Calculated properties

At the MS0 level, Ta4TiRu7 (P3m1) shows a density of states N(E) averaged over approximately E$_F$ ± 0.4 eV of 1.053 states/eV per atom. According to HSE, a (110) film of Sc4PdIn3 (about 9 Å thick (on the ordered crystal's own axes)) has a calculated VBM–CBM gap of 0.00 eV. According to GGA-PBEsol, Ga$_4$Al$_2$P$_3$As$_3$ (Pm, no. 6) (under uniaxial strain of +1.2% in the [100] direction) has an atomic volume of 21.6 Å3/atom. At the r2SCAN+rVV10 level, the 119Sn Mössbauer parameters of ZnSn$_3$Sb$_4$ (R3m, no. 160) shows a site-averaged isomer shift δ$_{IS}$ (CaSnO$_3$ or SnO$_2$ reference) of 2.35 mm/s. At the r2SCAN + SOC level, sodium hexafluoroniobate (NaNbF$_6$) (R$\bar{3}$, no. 148) shows a VB spin splitting of 0.00 meV, a linear-in-k valence-band spin-splitting parameter of 0.00 eV Å, a spin-orbit split-off energy of the conduction band of 0.13 eV, a spin splitting of the conduction band of 0.00 meV and a CB spin-splitting coefficient α of 0.00 eV Å. At the r²SCAN level, MgHfPt$_2$ (Cmcm, no. 63) shows an interband part of Im ε(ω) at a photon energy of 3 eV of 6.8 and an interband part of Im ε(ω) at a photon energy of 5 eV of 11. At the MACE-MPA-0 (machine-learned potential) level, Zr$_3$TiO$_8$ (P$\bar{4}$3m, no. 215) shows a lowest Γ-point phonon frequency excluding acoustic modes (imaginary reported as negative) of 112.5 cm⁻¹. At the r2SCAN+U level, Co$_3$MnO$_8$ (P6$_3$mc, no. 186) shows an elastic constant C$_{11}$ of 313 GPa, an elastic constant C$_{12}$ of 106 GPa, an elastic constant C$_{13}$ of 98.3 GPa, an elastic constant C$_{33}$ of 228 GPa and an elastic constant C$_{44}$ of 83.7 GPa. According to HSE, La6P2Se3S (C2) has an atomic volume of 27.4 Å3/atom. According to r²SCAN, La$_2$Rh$_5$As$_2$ (P4/mmm, no. 123) has a ⟨V$_{Bader}$⟩(La) of 19.3 Å³, a ⟨V$_{Bader}$⟩(Rh) of 18.5 Å³ and a ⟨V$_{Bader}$⟩(As) of 17.0 Å³. At the r²SCAN level, the (01$\bar{1}$5) Hf$_2$ZrN$_2$ surface (R$\bar{3}$m, no. 166) shows a work function of 3.30 eV. According to r²SCAN, NaNbSeS (P6$_3$mc, no. 186) has a Nb 4d PDOS per atom integrated over occupied states of 4.2, an occupied Nb 4d band center relative to the valence band maximum of -3.14 eV, a Se 4p PDOS per atom integrated over occupied states of 4.6, an occupied Se 4p band center relative to the valence band maximum of -4.07 eV, a S 3p PDOS per atom integrated over occupied states of 4.7 and an occupied S 3p band center relative to the valence band maximum of -4.41 eV. According to r2SCAN+rVV10, C12H9Cl2N5OZn2 (C2/c) has a G of 8.3 GPa, a modulus of elasticity of 22.0 GPa, a Poisson's ratio σ of 0.34, a calculated density of 2.07 g/cm^3, a B of 16.3 GPa and an elastic anisotropy index Aᵁ of 8.7. At the r2SCAN+rVV10 level, BaCaZnP2 (Cmc21) shows a phonon free energy F$_{ph}$(50 K) of 31 meV atom⁻¹, a phonon free energy F$_{ph}$(100 K) of 27 meV atom⁻¹, a phonon free energy F$_{ph}$(200 K) of 8 meV atom⁻¹, a phonon free energy F$_{ph}$(298 K) of -23 meV atom⁻¹, a phonon free energy F$_{ph}$(600 K) of -158 meV atom⁻¹ and a phonon free energy F$_{ph}$(1000 K) of -397 meV atom⁻¹. At the r²SCAN level, Ba$_2$IrAu$_3$Sn$_4$ (P$\bar{4}$m2, no. 115) shows a ⟨V$_{Bader}$⟩(Ba) of 26.5 Å³, a ⟨V$_{Bader}$⟩(Ir) of 26.9 Å³, a ⟨V$_{Bader}$⟩(Au) of 27.6 Å³ and a ⟨V$_{Bader}$⟩(Sn) of 23.3 Å³. At the HSE level, dysprosium tantalate (DyTaO$_4$) (C2/c, no. 15) (remark: 4f levels left out) shows a calculated smallest direct band-gap energy E$_g$,dir of 5.87 eV. At the r²SCAN level, ReSi (P4/nmm) shows a net magnetic moment μ of 0.00 μB per atom. At the r²SCAN level, MnTi$_4$S$_8$ (C2/m, no. 12) shows an elastic constant C$_{44}$ of 59.0 GPa, an elastic constant C$_{55}$ of 27.9 GPa, an elastic constant C$_{66}$ of 29.2 GPa, an elastic constant C$_{15}$ of 0.1 GPa, an elastic constant C$_{25}$ of -5.4 GPa and an elastic constant C$_{35}$ of 3.9 GPa. At the r²SCAN level, FeAuSb$_4$ (P2$_1$/c, no. 14) shows a net magnetic moment μ of 0.00 μB per atom. According to r²SCAN, Ca$_2$BiNbO$_6$ (Cmc2$_1$, no. 36) (at a temperature of 300 K) has a lattice thermal conductivity of 1.2 W/m·K, a phonon thermal conductivity of the isotopically pure crystal of 1.2 W/m·K, a phonon thermal conductivity for a grain size of 100 nm of 1.1 W/m·K, a lattice heat diffusivity of 0.57 mm²/s, an isochoric volumetric heat capacity of 2.16 MJ/(m³ K) and a heat-capacity-weighted anharmonic phonon linewidth as a percentage of frequency of 6.8. At the r²SCAN level, zirconium germanate (ZrGeO$_4$) (P4/nbm, no. 125) (+2% equibiaxial strain in (001)) shows an atomic volume of 10.6 Å3/atom. In the lab, unstrained ZrGeO4 (I41/a) shows a volume of 10.41 Å³/atom (diffraction). At the r2SCAN with HSE06 band edges level, the LuNi/a-HfO$_2$ interface (remark: a learned potential made the glass; doubtful) shows a p-SBH of 4.363 eV. According to r²SCAN, Sc$_2$Fe$_3$Ru (R$\bar{3}$m, no. 166) has a reflectivity at 450 nm of 55 %, a reflectivity at 550 nm of 56 %, a reflectivity at 633 nm of 63 % and a reflectivity at 650 nm of 64 %. According to r2SCAN+rVV10, copper gallium telluride (CuGaTe$_2$) (R3m, no. 160) has a Fermi-level DOS projected onto Cu 3d orbitals (per eV per Cu atom) of 0.11, a Fermi-level DOS projected onto Ga 4s orbitals (per eV per Ga atom) of 0.073, a Fermi-level DOS projected onto Ga 4p orbitals (per eV per Ga atom) of 0.042, a Fermi-level DOS projected onto Te 5s orbitals (per eV per Te atom) of 0.010 and a Fermi-level DOS projected onto Te 5p orbitals (per eV per Te atom) of 0.14. At the r²SCAN level, La$_2$Sc$_3$Si$_4$ (Pnma, no. 62) shows a density of states at the Fermi level of 0.78 per eV per atom. According to r²SCAN, BeZn$_2$GeP$_2$Se$_2$ (P$\bar{4}$m2, no. 115) has a G of 47 GPa and a modulus of elasticity of 117 GPa. At the r²SCAN level, CrP$_2$O$_8$ (C2/c, no. 15) shows an E$_f$ of -1.92 eV atom⁻¹. At the r2SCAN+D4 level, IrBi3 (Pnma) shows a net magnetic moment μ of 0.00 μB per atom. At the r²SCAN level, the (310) beta-zirconium surface (Im$\bar{3}$m, no. 229) (terminated by half a plane of Zr over Zr) shows a γ$_{surf}$ of 1.60 J/m². As measured, Zr (α (hcp), P63/mmc) has a mean surface energy of 1.9 J/m². At the r²SCAN level, monazite-type bismuth phosphate (P2$_1$/c, no. 14) shows an elastic constant C$_{11}$ of 216 GPa, an elastic constant C$_{12}$ of 72.0 GPa, an elastic constant C$_{13}$ of 64.5 GPa, an elastic constant C$_{22}$ of 183 GPa, an elastic constant C$_{23}$ of 79.6 GPa and an elastic constant C$_{33}$ of 165 GPa. According to optB86b-vdW, BaAg$_2$ZnGe (Imm2, no. 44) has a density of states N(E) averaged over approximately E$_F$ ± 0.4 eV of 0.376 states/eV per atom. At the r²SCAN level, zinc hexafluorogermanate (ZnGeF$_6$) (R$\bar{3}$, no. 148) shows a 298 K rms displacement ⟨u_c²⟩^(1/2) of zinc atoms of 0.087 angstrom, a Zn RMS displacement ⊥ c at 298 K of 0.092 angstrom, a 298 K rms displacement ⟨u_c²⟩^(1/2) of germanium atoms of 0.075 angstrom, a Ge RMS displacement ⊥ c at 298 K of 0.080 angstrom, a 298 K rms displacement ⟨u_c²⟩^(1/2) of fluorine atoms of 0.110 angstrom and a F RMS displacement ⊥ c at 298 K of 0.109 angstrom.